First-principles data

At the r2SCAN level, CsLuW2O8 in P-3m1 shows a formation energy from the elements of -2.73 eV atom⁻¹.
At the r²SCAN+rVV10 shifted to the HSE06 gap level, Rb2Ce2US6 in C2/m shows a zero-frequency electronic refractive index of 1.98, a clamped-ion dielectric permittivity ε(∞) of 3.94, a n at 589 nm of 2.04, a static electronic birefringence of 0.150, a birefringence (λ = 589 nm) of 0.176 and a direct absorption edge (α = 1 μm⁻¹) of 2.75 eV.
At the LAK level, β-NaFeO2 shows an a of 5.712 Å, a cell length b of 7.040 Å and a c-axis lattice parameter of 5.400 Å. Experimentally, NaFeO2 (Pna21) has a = 5.672, b = 7.136, c = 5.377 Å (diffraction, on the paper's own axes).
According to r2SCAN, Na2In2B2P4O16(OH)2 in P2_1/c has an E_hull of 0.0 meV per atom, an E_coh per atom of 5.23 eV atom⁻¹ and a ρ_calc of 3.53 g/cc. When Na2In2B2P4O16(OH)2 (monoclinic) is measured, the density is 3.513 g/cm³ (calculated from X-ray cell).
According to r²SCAN+rVV10, Tl3La2BiSe6 in C2/m has an E_hull of 5 meV per atom, an E_coh per atom of 4.12 eV atom⁻¹, a ρ_calc of 7.03 g/cc and an E_form (SOC) of -1.199 eV atom⁻¹.
At the r2SCAN level, a P(Si)-Mg(Si) pair in alpha-quartz SiO2 in P3_221 (remark: the host may rearrange around Mg_Si–P_Si(+1)) shows a (0/+1) level relative to the valence band maximum of 0.36 eV.
According to r²SCAN+rVV10, In3SbS6 in P2_1/m (remark: has imaginary modes; without LO-TO splitting) has a maximum zone-center phonon frequency (no LO-TO splitting) of 359 cm^-1.
At the r²SCAN+U level, Cu3MnO6 in Cmmm shows a reflectance (λ = 450 nm) of 40 %, a reflectance (λ = 550 nm) of 38 %, a reflectance (λ = 633 nm) of 37 % and a reflectance (λ = 650 nm) of 37 %.
At the HSE06 + SOC level, CB electrons in Al4SiO8 in C2/m shows a thermopower S with 1e+18 carriers/cm³ at 900 K of -522 μV/K, a thermopower S with 1e+19 carriers/cm³ at 900 K of -326 μV/K and a thermopower S with 1e+20 carriers/cm³ at 900 K of -146 μV/K.
At the HSE06 level, Bi on Ge's site next to Ga on Ge's site in diamond-cubic Ge in Fd-3m shows a net magnetic moment of the defect with charge 0 of 0 μB.
According to r2SCAN, AuCrS4 in P2/m (at 600 K) has a v_median of heat carriers along the axis of largest κ of 2.3 km/s and a median lifetime of heat-carrying phonons along the direction of highest thermal conductivity of 15 ps.
According to r²SCAN + SOC, CB electrons in InTeS in P2_1/c (remark: The undoped crystal's own electrons and holes change the coefficient by 10 μV/K or more up to 10¹⁹ per cm³ at 300 K, up to 10²⁰ at 600 K and up to 10²⁰ at 900 K, and the second set's often at heavier doping and lower temperature too. Those values, of which some even have their sign reversed, hang on the gap, and on giving electrons and holes the same relaxation time. r2SCAN usually makes a gap too narrow. HSE06 gives these bands a gap of 0.46 eV) has a thermopower S with 1e+18 carriers/cm³ at 300 K of -37 μV/K, a thermopower S with 1e+19 carriers/cm³ at 300 K of -176 μV/K and a thermopower S with 1e+20 carriers/cm³ at 300 K of -75 μV/K.
At the r²SCAN+rVV10 level, C7NBrF4 in Pna2_1 shows a distance between the nearest carbon and nitrogen atoms of 1.16 Å, a distance between the nearest carbon and fluorine atoms of 1.33 Å, a NN C–C separation of 1.38 Å and a distance between the nearest carbon and bromine atoms of 1.86 Å.
According to r²SCAN+rVV10, C18H24N6O6S2 in P-1 has an EFG tensor eigenvalue Vzz for S of -1.49 ×10²¹ V/m², a η of the EFG at S of 0.45, a magnitude of the S quadrupole coupling constant of 2.51 MHz and a highest S NQR frequency of 1.29 MHz.
At the r2SCAN level, ZnGeO3 in C2/c shows an electron density-of-states effective mass of 0.30 m_e, an effective DOS Nc (T = 300 K) of 4.1e+18 cm^-3, an energy offset of the second conduction band from the first of 2.88 eV, a mh* of 2.6 m_e, a mdh* of 3.9 m_e and an effective density of states in the valence band at 300 K of 1.9e+20 cm^-3.
At the r²SCAN+rVV10 level, CsScP2Se7 in C2 shows an electron band mass of 0.55 m_e.
At the r²SCAN+U level, La2CoCrO6 in R-3 shows a formation energy from the elements of -2.87 eV atom⁻¹.
At the r2SCAN level, La5Mg2Al in I4/mmm shows a La 5d partial density of states at the Fermi level per eV per La atom of 1.28, a La 4f partial density of states at the Fermi level per eV per La atom of 0.13 and an Al 3p partial density of states at the Fermi level per eV per Al atom of 0.75.
According to r²SCAN+rVV10, C5H15NO7P2 in P-1 has a hole effective mass along a direction 4° from [101] of 8.1 m_e, a hole effective mass at 21° from the normal to the ac plane of 14 m_e and a hole effective mass along a direction 29° from [11−1] of 22 m_e.
According to r2SCAN, CsKWO2F4 in Cm (+3% biaxial strain in the (001) plane, other dimensions held) has an E_strained − E_unstrained of 4.408 meV per atom and an average of the two in-plane principal stresses (tension taken as positive) of 1.204 GPa.
According to r2SCAN, RhGeRuO6 in P4_2nm has a μ0M of 0.13 T and a spin polarisation P(EF) of 99 %.
At the r2SCAN level, Y6MgIn in P4/mmm shows a net spin moment of 0.42 Bohr magnetons per atom.
According to v2-sregTM, wurtzite GaAs in P63mc (+3.6% shear strain between [0001] and [1-100]) has an absorption edge at α = 10 μm⁻¹ of 2.244 eV, a spectral reflectance at 589 nm of 37.39 %, a n at 589 nm of 4.122, an imaginary part of the refractive index at 589 nm of 0.313, a n at 193 nm of 1.072 and an imaginary part of the refractive index at 193 nm of 2.645. In the lab, unstrained GaAs (F-43m) shows a refractive index of 3.3 (298 K).
According to r2SCAN, ZnRh3 in P-6m2 has a phonon-limited basal-plane resistivity at 300 K of 12.76 micro-ohm cm, a phonon-limited resistivity along the c axis at 300 K of 25.97 micro-ohm cm, a λe-ph of 0.381 and an average distance an electron travels between collisions at 300 K of 4.607 nm.
At the r2SCAN level, Ag3SnF7 in Cm (remark: signs depend on the cell's orientation) shows an optical-phonon contribution to the Pockels tensor element r11 of 0.41 pm/V, an optical-phonon contribution to the Pockels tensor element r51 of -0.34 pm/V, an optical-phonon contribution to the Pockels tensor element r23 of 2.02 pm/V, an optical-phonon contribution to the Pockels tensor element r42 of -0.78 pm/V, an optical-phonon contribution to the Pockels tensor element r21 of 0.40 pm/V and an optical-phonon contribution to the Pockels tensor element r62 of -1.50 pm/V.
At the MACE-MPA-0 (machine-learned potential) level, TaTiN in P4/nmm shows a formation energy from the elements of -0.85 eV atom⁻¹.
According to r²SCAN+rVV10, PbSe(111) (Fm-3m) with a SiTe2(0001) (P-3m1) overlayer (remark: this method failed a lab check: work of separation) has an interface separation energy of 0.264 J m⁻².
At the r2SCAN level, HfZrTi2V2Ru2 in P-4m2 (on the lattice of HfZrTi2Mn2Ru2) shows a net spin moment of 0.67 Bohr magnetons per atom.
According to r2SCAN, BaAu2InGe in P4/nmm has an indium 5p occupation number per atom of 2.3, an occupied In 5p band centre relative to EF of -2.84 eV, a germanium 4s occupation number per atom of 1.7, an occupied Ge 4s band centre relative to EF of -8.40 eV, a germanium 4p occupation number per atom of 3.3 and an occupied Ge 4p band centre relative to EF of -2.91 eV.
At the r²SCAN+rVV10 level, Li2Sr3Mg2Bi4 in P-3m1 shows a mean Li Bader volume of 4.2 Å3, a mean Sr Bader volume of 21.7 Å3, a mean Mg Bader volume of 8.5 Å3 and a mean Bi Bader volume of 60.7 Å3.
According to r2SCAN, the V(Fr) (q = 0) defect in FrPbCO3F in P-6m2 (28-atom cell) has a total spin magnetic moment of the cell of 1 μB and a maximum atom-resolved spin moment of 0.110 μB.
At the r2SCAN level, Y5Mg16Cu5 in Cmcm shows a g(EF) of 0.49 per eV per atom.